HSE06 predicts that MgNiO2 in I41/amd has a calculated smallest valence-to-conduction band separation at the same k-point of 5.25 eV.
r²SCAN+rVV10 predicts that the (01-1) facet of Co(C4H6N8)(N3)2 in P-1 (HN3 termination above CHN3, from the bulk band edges) has a surface ionization potential (IP) of 5.03 eV.
r²SCAN+rVV10 predicts that C9H7N3OS in P-1 has a G of 6.4 GPa, a Young modulus of 16.5 GPa, a Poisson coefficient of 0.29, a volumetric mass density of 1.59 g/cm³, a bulk modulus under hydrostatic loading of 11.5 GPa and a universal anisotropy of 6.1.
r2SCAN predicts that AlGe7 in P-43m has a G of 29 GPa and a Young modulus of 76 GPa.
r²SCAN+U predicts that ZnCr2O(PO4)2 in Pnma has an electric field gradient V_zz at Zn of 1.26 ×10²¹ V/m², a (V_xx − V_yy)/V_zz at the Zn site of 0.01, a modulus of the zinc nuclear quadrupole coupling e²Qq/h of 3.71 MHz and a max. NQR freq. (Zn) of 1.11 MHz.
r2SCAN gives CuSc2InS4 in Cmcm a mean atomic volume of 20.1 Å3/atom.
derived from AMSET without the carriers' screening of phonons (r²SCAN's bands fitted to HSE06's, with spin-orbit coupling), and from the phonons' Boltzmann equation (r²SCAN+rVV10) gives Li2HgSnTe4 in I-42m (temperature: 300) a ZT_max (n-type, T = 600 K, κ_ph scaled from 300 K) of 0.73.
r2SCAN predicts that Mn2Ni4Zn2C in I4/mmm has a resistivity–mean free path product along the worst axis of 36.4 ×10⁻¹⁶ Ω m².
r2SCAN predicts that the (110) facet of V7W2Mo2 in C2/m has a vacuum work function of 3.94 eV.
r²SCAN+rVV10 predicts that cadmium(II) telluride in P42/mnm has a first-neighbor distance r(Cd–Te) of 2.80 Å.
r2SCAN predicts that SrCoGa6 in P4/mmm has a wavelength of the dip in R(λ) of 670 nm and a reflectance R(λ_dip) of 52 %.
r²SCAN+rVV10 gives Ba3B2S6 in C2/c an electric field gradient V_zz at B of 2.49 ×10²¹ V/m², a (V_xx − V_yy)/V_zz at the B site of 0.06, a modulus of the boron nuclear quadrupole coupling e²Qq/h of 2.44 MHz and a max. NQR freq. (B) of 1.22 MHz.
r2SCAN predicts that CaMn2As2 in P-3m1 has a mean atomic volume of 21.5 Å3/atom.
r2SCAN gives La4CoGe in C2/c a resistivity–mean free path product along the worst axis of 46.1 ×10⁻¹⁶ Ω m² and a transport spin polarization of 33 %.
PBEsol predicts that Ti2Ni2GeSi in R3m has a min. optical phonon freq. at Γ (imag. as negative) of 95.42 cm^-1.
r²SCAN+rVV10 predicts that K3InSb2 in Ibam has a K 3p orbital occupancy per atom of 6.0, an occupied K 3p band centre relative to the VBM of -14.61 eV, an In 5s orbital occupancy per atom of 1.1, an occupied In 5s band centre relative to the VBM of -5.21 eV, an In 5p orbital occupancy per atom of 1.9 and a Sb 5s orbital occupancy per atom of 1.7.
Measurements on unstrained CuAlO2 (P63/mmc) find a volume of 9.99 Å³/atom (diffraction). HSE06 predicts that 2H-copper aluminum dioxide in P63/mmc (-0.8% biaxial strain in the (10-10) plane) has a mean atomic volume of 9.8 Å3/atom.
r²SCAN with HSE06 band edges predicts that a Be vacancy in Cu2BeSnSe4 in I-4 (in the growth that favours it most) (remark: further charges may be stable) has a defect formation energy E^f for a mid-gap Fermi level of 0.94 eV.
r2SCAN predicts that La2Co2SnGeC in Cm has a resistivity–mean free path product along the worst axis of 21.7 ×10⁻¹⁶ Ω m².
r²SCAN+rVV10 predicts that amorphous Si53Ca47 oxide (remark: a learned potential made the glass) has a Cahill–Pohl κ_min at room temperature of 1.0 W/m·K, a high-temperature amorphous limit of thermal conductivity (Cahill–Pohl) of 1.2 W/m·K, a longitudinal sound velocity v_l of 5.82 km s⁻¹ and a shear wave speed of 3.12 km s⁻¹.
r2SCAN predicts that Ba3Pd2Zn9 in Immm has a mean Bader atomic volume of barium of 27.3 Å3, a mean Bader atomic volume of palladium of 21.2 Å3 and a mean Bader atomic volume of zinc of 21.0 Å3.
r2SCAN gives Pd5GaAl2 in Pbam a ratio of absorption cross-section to particle volume for a small sphere suspended in water at wavelengths of 400 to 700 nm of 21 μm²/μm³ and a ratio of absorption cross-section to particle volume for a small sphere suspended in water at wavelengths of 700 to 1350 nm of 4.6 μm²/μm³.
HSE06+BSE predicts that YLi5F8 in I-4m2 (on the lattice of LaLi5F8) has a binding energy of the first direct exciton of 1.995 eV, an optical gap (lowest bright exciton) of 7.524 eV and a refractive index at 589 nm including excitonic effects of 1.502.
r2SCAN gives the (102) facet of Sr2Si3O8 in P21/c a specific surface energy of 0.86 J/m^2.